Computed values

Sr6CdHf(BO3)6 in R-3, at 600 K by DFT-r2SCAN -> cutoff frequency for 50% of the phonon heat transport 46 cm⁻¹, cutoff frequency for 90% of the phonon heat transport 158 cm⁻¹
orthorhombic HfSi (210) on top of hexagonal Ru (10-11) by r²SCAN+rVV10 -> interface separation energy 5.16 J m⁻², shortest interatomic distance across the interface 2.38 Å, contact potential -0.765 eV
Hf1 Zn1 Zr2 in P4/mmm, #123 by DFT-r2SCAN -> EFG tensor eigenvalue Vzz for Hf 0.31 ×10²¹ V/m², Hf quadrupolar asymmetry parameter ηQ 0.00, modulus of the hafnium nuclear quadrupole coupling e²Qq/h 24.9 MHz, position of the highest-frequency peak in the hafnium NQR spectrum 5.34 MHz, EFG tensor eigenvalue Vzz for Zr -0.39 ×10²¹ V/m², Zr quadrupolar asymmetry parameter ηQ 0.00
Cu2IrIn in P4/mmm by DFT-r2SCAN -> optical absorption per unit volume of a small spherical particle in water between 400 and 700 nm 16 μm²/μm³, optical absorption per unit volume of a small spherical particle in water between 700 and 1350 nm 5.2 μm²/μm³
Cu1 La1 Sn1 in P63/mmc, #194, electrons by HSE06 + SOC -> peak τ-scaled power factor σS²/τ at 300 K 1.4 ×10¹⁰ W/(m K² s), peak τ-scaled power factor σS²/τ at 900 K 12 ×10¹⁰ W/(m K² s)
Ga4 Mn1 in Im-3m, #229 by rMS-RPBEl -> electronic density of states near the Fermi level (within about 0.4 eV) 0.267 states/eV per atom, largest single-site spin moment (m_max) 1.575 μ_B [expt.: ordered moment 0.8 μB (for Mn, at 1.5 K, by neutron powder diffraction, on a polycrystal)]
Bi2 Br7 Cs1 in P-1, #2 by r²SCAN+rVV10 -> elastic constant C44 7.7 GPa, elastic constant C55 8.1 GPa, elastic constant C66 6.7 GPa, elastic constant C14 0.6 GPa, elastic constant C15 0.3 GPa, elastic constant C16 0.6 GPa
amorphous P11Se62S27 (at.%) by r²SCAN+rVV10 (remark: a learned potential made the glass) -> mean Born effective charge of phosphorus 1.98 e, mean Born effective charge of sulfur -0.69 e, mean Born effective charge of selenium -0.05 e
Ti2O2F3 in Cc by r²SCAN+U -> relative change in magnetic moment per unit volumetric strain, (dM/M)/(dV/V) 0.16, bulk modulus under hydrostatic loading 104 GPa
Cu1 Pd1 Zr1 in I4mm, #107 by HISS+SOC -> electronic density of states near the Fermi level (within about 0.2 eV) 0.331 states/eV per atom, average electron speed at the Fermi level 5.836 10⁵ m/s
Al1 Sb1 in P42/mnm, #136 by r²SCAN+rVV10 -> formation energy from the elements -0.15 eV/atom [expt.: Al1 Sb1 (F-43m): formation enthalpy -50.2 kJ/mol]
gamma-GaSe in R3m, #160, +1% uniaxial strain along [1-100] by HSE06+D3 -> lattice constant c 24.51 Å, theoretical density 4.899 g/cm^3, average nearest-neighbor distance 2.455 Å, d_min(Ga–first shell) 2.450 Å, d_max from Ga to its first coordination shell 2.467 Å, mean transverse normal strain -0.277 % [expt.: unstrained GaSe (hexagonal, c = 23.86 polytype, R3m): a = 3.74, c = 23.86 Å; unstrained GaSe (phase not stated): density 5.03 g/cm³ (298 K)]